First-principles data

Q: What does r²SCAN+rVV10 give for PbIBr (space group P21/m)?
A: The atomic volume is 36.4 Å³/atom.

Q: What does DFT-r2SCAN give for the niobium molybdenum nitride Nb$_3$MoN$_4$ (space group No. 187)?
A: The DOS within ~0.2 eV of E$_F$ is 0.264 states/eV per atom, the arithmetic mean of the Voigt and Reuss shear moduli is 191.0 GPa, the Young's modulus E in the Hill approximation is 482.4 GPa, the elastic stiffness constant C$_{11}$ is 618.4 GPa, the elastic stiffness constant C$_{12}$ is 221.6 GPa and the elastic stiffness constant C$_{13}$ is 180.4 GPa.

Q: What does DFT-r2SCAN give for Cs4Li2Pr4Bi5 (space group P-3m1)?
A: The density ρ is 5.07 g/cm³, the energy above the lowest-energy combination of other phases is 15 meV atom⁻¹ and the electronic density of states at the Fermi level N(E$_F$) is 0.30 per eV per atom.

Q: What does rVV10 give for a freestanding sheet of C (space group No. 69) (5 layers) (remark: doubtful)?
A: The cleavage energy E$_{cl}$ is 0.51 J m-2.

Q: What does TASK give for B$_2$CaO$_4$ (space group No. 15)?
A: The theoretical band gap is 7.95 eV.

Q: What does r²SCAN+rVV10 give for the strontium bismuth oxide Sr$_4$Bi$_2$O (space group No. 139)?
A: The density ρ is 5.97 g/cm³, the energy above the lowest-energy combination of other phases is -72 meV atom⁻¹ and the cohesive energy of the solid is 3.98 eV atom⁻¹.

Q: What does DFT-r2SCAN give for the magnesium indium aluminum oxide MgInAlO$_4$ (space group No. 160) (-1% uniaxial strain along [1-100])?
A: The theoretical band gap is 3.07 eV.

Task: estimate the r²SCAN+rVV10 result for the lithium strontium fluoride LiSrF$_3$ (space group No. 62).
Answer: theoretical band gap 8.75 eV

Q: What does DFT-PBE give for Zr5Ga3 (space group P63/mcm)?
A: The compression modulus is 105 GPa.

Q: What does DFT-PBEsol give for the barium magnesium antimonide BaMg$_2$Sb$_2$ (space group No. 164) (remark: without LO-TO splitting)?
A: The maximum zone-center phonon frequency (no LO-TO splitting) is 237 1/cm.

Q: What does DFT-PBE give for the rubidium lithium yttrium fluoride Rb$_2$LiYF$_6$ (space group No. 225)?
A: The density ρ is 3.85 g/cm³, the energy above the lowest-energy combination of other phases is 24 meV atom⁻¹ and the cohesive energy of the solid is 4.76 eV atom⁻¹.

Task: estimate the DFT-r2SCAN result for the tantalum iron silicide Ta$_2$Fe$_3$Si (space group No. 194).
Answer: atomic volume 13.2 Å³/atom

Q: What does DFT-PBEsol give for L12 Pt$_3$Sn (+1% biaxial strain in the (001) plane)?
A: The resistivity–mean free path product in the basal plane is 37.66 10⁻¹⁶ Ω m², the product of resistivity and electron mean free path along the c direction is 26.72 10⁻¹⁶ Ω m², the strain energy per atom is 2.481 meV atom⁻¹ and the average in-plane normal stress (+ tensile, − compressive) is 2.350 GPa.

Task: estimate the r²SCAN+SOC result for the Ir-Al compound IrAl$_3$ (space group No. 194) (-1.5% biaxial strain in the (0001) plane).
Answer: DOS within ~0.2 eV of E$_F$ 0.205 states/eV per atom, strain energy per atom 9.968 meV atom⁻¹ and average in-plane normal stress (+ tensile, − compressive) -7.236 GPa

Q: What does DFT-PBE give for Y2RuRhGa2 (space group Pmn21)?
A: The G is 33.6 GPa and the Young's modulus is 91 GPa.

Task: estimate the DFT-r2SCAN result for H$_4$Ni$_5$O$_7$ (space group No. 5).
Answer: density ρ 5.18 g/cm³, energy above the lowest-energy combination of other phases 59 meV atom⁻¹ and cohesive energy of the solid 4.35 eV atom⁻¹

Task: estimate the DFT-PBE result for face-centered cubic Ag (remark: doubtful).
Answer: DOS within ~0.2 eV of E$_F$ 0.271 states/eV per atom

Task: estimate the DFT-PBE result for CaMg2As2 (space group P-3m1).
Answer: atomic volume 23.7 Å³/atom
As measured, CaMg2As2 (P-3m1) has a volume of 23.26 Å³/atom (diffraction).

Q: What does r²SCAN+rVV10 give for the strontium bromide SrBr$_2$ (space group No. 62)?
A: The density ρ is 3.68 g/cm³ and the cohesive energy of the solid is 4.00 eV atom⁻¹.
When SrBr2 (P4/n) is measured, the density is 4.22 g/cm³ (288 to 298 K) and the cohesive energy is 3.83 eV per atom (heats of formation).

Task: estimate the DFT-r2SCAN result for the lithium manganese mercury oxide Li$_2$Mn$_2$Hg$_{13}$O$_3$ (space group No. 6).
Answer: total magnetic moment per atom 0.02 μB/atom

Q: What does DFT-r2SCAN give for lithium cobaltate (space group C2/m, #12)?
A: The total magnetic moment per atom is 0.00 μB/atom.

Q: What does PET-OMAD-S+D3(BJ) (machine-learned potential) give for a sheet of Hf3ZrSe8 (space group P2/m) (2 layers)?
A: The cleavage energy E$_{cl}$ is 0.77 J m-2.

Q: What does PBEsol, Reuss's bound at 300 K give for B2 GaNi?
A: The Reuss lower bound on the bulk modulus at room temperature from GGA-PBEsol is 163.5 GPa.

Q: What does DFT (LDA) give for the magnesium zinc oxide MgZnO$_2$ (space group No. 123) (+2.4% biaxial strain in the (110) plane)?
A: The atomic volume is 9.7 Å³/atom.

Q: What does DFT-r2SCAN give for BiPO4 (space group Cm)?
A: The E$_f$ is -2.07 eV atom⁻¹.
Experiment gives BiPO4 (monoclinic, P21/c) a formation enthalpy of -1173 kJ/mol, or -2.026 eV/atom.

Q: What does DFT-r2SCAN give for Be (space group No. 194) (at 5 GPa)?
A: The product of resistivity and electron mean free path along the c direction is 25.47 10⁻¹⁶ Ω m².

Q: What does SevenNet-0 (machine-learned potential) give for zinc-blende GaN (space group F-43m)?
A: The atomic volume is 11.7 Å³/atom.
As measured, GaN (P63mc) has a volume of 11.52 Å³/atom (diffraction).

Q: What does DFT-r2SCAN give for PbB2O2F4 (space group P1)?
A: The E$_f$ is -2.71 eV atom⁻¹.

Task: estimate the HSE06@PBE result for 3C-SiC (space group F-43m) (+1% biaxial strain in the (110) plane).
Answer: theoretical minimum vertical band gap 5.611 eV
Experimentally, unstrained SiC (3C, F-43m) has a smallest direct gap of 6.0 eV (298 K).

Task: estimate the r²SCAN+rVV10 result for the cesium calcium sulfide Cs$_2$CaS$_2$ (space group No. 166).
Answer: E$_f$ -1.54 eV atom⁻¹

Task: estimate the DFT-PBEsol result for CHf$_4$N$_2$S$_2$ (space group No. 164).
Answer: total magnetic moment per atom 0.00 μB/atom

Q: What does DFT-PBEsol give for stannite-type CuGaS$_4$Zn$_2$ (+2% uniaxial strain along [001], other dimensions held) (remark: doubtful)?
A: The static dielectric constant ε$_0$ is 10.2.